DFT results

monoclinic Sc2Ca2O5 in #12 was studied in PBEsol, where its volume equals 12.7 Å3/atom.

Within r2SCAN, monoclinic Zn2Ba3Si4 in #12 is found to have a λ of 0.28, a share of the total EPC constant due to the three lowest-frequency phonon branches of 10 %, a critical temperature for superconductivity of 0.00 K, a Tc (anisotropic) of 0.00 K, an electronic specific heat coefficient γ including electron-phonon enhancement of 6.7 mJ/(K² mol of formula units) and a spin-summed Fermi-level DOS of 0.25 per eV per atom.

Within r2SCAN, rhombohedral AlAu4Y2Ca in #166 is found to have a formation energy from the elements of -0.80 eV atom⁻¹.

Within r2SCAN, tetragonal Pt2Mg2Ca in #127 is found to have a density of states at the Fermi level of 0.35 per eV per atom.

LiBi4Ta3O14 in C2/c was studied in r²SCAN+D3(BJ), where its calculated minimum direct band gap equals 3.712 eV. In the lab, it shows a band gap of 3.5 eV (UV-visible spectra).

Within HSE06, cubic Mn4Be3Ge3O12Se in #218 is found to have a largest magnitude of the magnetisation integrated over one Mn-centred atomic sphere of 4.11 μB.

Within r²SCAN+rVV10, amorphous 55SiO2-37CaO-8TiO2 (mol%) (remark: a learned potential made the glass) is found to have a material density of 2.76 g/cm3.

Co2PdPtNi5 in P-1 (P-1 order with 100% unlike pairs) was studied in HSE06, where its calculated bandgap equals 0.00 eV.

Within r²SCAN+rVV10, tetragonal AgHoTe2 in #113 (300 K) is found to have a κ_lat (a axis) of 1.2 W/(m·K), a b-direction phonon thermal conductivity kph of 1.2 W/(m·K) and a c-axis lattice thermal conductivity of 1.2 W/(m·K).

Within r²SCAN+rVV10, trigonal AgDyPbCl6 in #163 is found to have an in-plane (ab) hole effective mass of 2.0 m0 and a mh* along c of 2.3 m0.

tetragonal Al8Fe4Tb in #139 was studied in r²SCAN+DMFT at 600 K with a fixed double counting, where its relative change in ρ at one-tenth of the assumed scattering rate equals 26 % and its κe(600 K) from paramagnetic DMFT equals 13.9 W/(m·K).

A Cl_O center in tetragonal Ca3Al2O6 (tricalcium aluminate) in #139 (4e site, x = 0, y = 0, z = 0.3, in the growth limit that most favours the defect) was studied in r²SCAN with HSE06 band edges, where its formation energy at the VBM for charge state +1 equals -0.06 eV, its formation energy at the VBM for charge state 0 equals 3.02 eV and its formation energy at the VBM for charge state -1 equals 6.61 eV.

Within PBEsol+DMFT, orthorhombic PbCoGdSi2 in #42 is found to have a largest long-lived d-shell local moment in the paramagnetic state of 0.042 μB, a max. d-shell μ_inst of 1.319 μB and a mass enhancement factor of 1.089.

Within r²SCAN+rVV10 shifted to the HSE06 gap, C4H10N3O5P in P-1 is found to have a photon energy at which the direct absorption coefficient reaches 1 μm⁻¹ of 4.25 eV, a calculated energy difference ΔE (absorption onset minus band gap) of 0.07 eV, a photon energy at which the direct absorption coefficient reaches 10 μm⁻¹ of 4.28 eV, a direct absorption coefficient at 589 nm of 0.00 per μm and a photovoltaic efficiency limit of a 0.5 μm film from direct optical transitions of 0.0 %.

trigonal Al2BaSi2 in #164 was studied in r2SCAN, where its L* value equals 70, its a* equals -1, its CIELAB b* equals -7 and its C* value in CIELAB color space equals 8.

Within PET-OMat-S (machine-learned potential), tetragonal ZnAg2Cu2 in #139 is found to have a volume of 14.7 Å3/atom.